First-principles data

According to HSE, GaCuSiO₄ [Cc] has a calculated lowest direct bandgap of 2.307 eV. According to HSE06@PBE, AlGaN₂ [P4/mmm] (+1.2% (001) biaxial strain) has a calculated lowest direct bandgap of 3.140 eV. According to r²SCAN, AlIn₂PSb₂ [I-4m2] has a calculated lowest direct bandgap of 0.607 eV. At the GW (G₀W₀@PBEsol) level, rocksalt baria (P = 6 GPa) shows a calculated lowest direct bandgap of 2.935 eV. Experiment gives BaO (NaCl type, Fm-3m) at ambient pressure a smallest direct gap of 3.98 eV (single crystal, 2 K, direct gap at X point). According to HSE06@PBE, Zn₂STe [P3m1] (+3% (0001) biaxial strain) has a calculated lowest direct bandgap of 1.086 eV. At the HSE06@PBE level, quartz (silicon(IV) oxide) [P3₁21] (P = 8 GPa) shows a calculated lowest direct bandgap of 8.355 eV. When SiO2 (P42/mnm) at ambient pressure is measured, the optical gap is 8.75 eV (single crystal, 290 K, optical absorption threshold). According to GW (G₀W₀@PBE), SnTiSe₄ [I-4m2] (remark: doubtful: the step to a band edge, which was taken from another method's bands, may not hold here) has a calculated lowest direct bandgap of 0.659 eV. At the GGA-PBEsol level, boron nitride (BN) [F-43m] (+1.2% [110] uniaxial strain) shows a calculated lowest direct bandgap of 8.585 eV. When BN (hexagonal (layered), P63/mmc) is measured, the smallest direct gap is 6.42 eV (film, 300 K, photocurrent excitation spectroscopy). According to HSE06@PBE, ZnCdTe₂ [P-4m2] (-1% [100] uniaxial strain) has a calculated lowest direct bandgap of 1.661 eV. According to PBE0@PBE, TlNaO₂ [R-3m] (-3% (0001) biaxial strain, out-of-plane dimension fixed) has a calculated lowest direct bandgap of 2.774 eV. According to GW (G₀W₀@PBE), carobbiite (potassium fluoride) (P = 3 GPa) has a calculated lowest direct bandgap of 10.25 eV. As measured, KF (rocksalt, Fm-3m) at ambient pressure has a band gap of 10.7 eV. According to PBE+D3(BJ), CdCl2 [R-3m] has a calculated lowest direct bandgap of 3.671 eV. In experiments on CdCl2 (R-3m), the band gap is 6.4 eV (single crystal, near-normal-incidence reflectance). At the SCAN level, Al₂InN₃ [I-4m2] shows a calculated lowest direct bandgap of 2.203 eV. At the GGA-PBE level, a sheet of PtSSe (two layers, parallel, Se over Se) shows a calculated lowest direct bandgap of 0.902 eV. According to HSE06@PBE, zincblende aluminum monophosphide has a calculated lowest direct bandgap of 4.150 eV. As measured, it has a smallest direct gap of 3.62 eV (zincblende, 300 K, excitonic gap, photoluminescence). At the HSEsol level, a freestanding sheet of SnHfS₄ [P2/m] (1L) shows a calculated lowest direct bandgap of 1.840 eV. At the HSE level, AlBN₂ [P3m1] (+2.4% (10-10) biaxial strain) shows a calculated lowest direct bandgap of 5.962 eV. At the GGA-PBE level, layered RhLiO₂ [R-3m] (-2% (0001) biaxial strain) shows a calculated lowest direct bandgap of 1.299 eV. According to HSE, Sn₃CaBa₂O₉ [P-3m1] (constrained to the Ba₂CaTi₃O₉ lattice) has a calculated lowest direct bandgap of 4.672 eV. At the r²SCAN level, calcite-type cadmium(II) carbonate shows a calculated lowest direct bandgap of 4.349 eV. According to B3LYP, Sn₂GeSi [P-4m2] (+3% [001] uniaxial strain) has a calculated lowest direct bandgap of 0.825 eV. According to GFN1-xTB (tight binding), MoWS₂Se₂ [Cm] (+1% (100) biaxial strain) has a calculated lowest direct bandgap of 0.856 eV. Experiment gives MoWS2Se2 (alloy, P63/mmc) an optical gap of 1.74 eV (nanostructure, UV-Vis absorbance). At the GW (G₀W₀@PBE) level, HfSSe [P3m1] shows a calculated lowest direct bandgap of 2.566 eV. At the PBE0@PBE level, SnSi₄Ge₅ [Cm] shows a calculated lowest direct bandgap of 1.724 eV.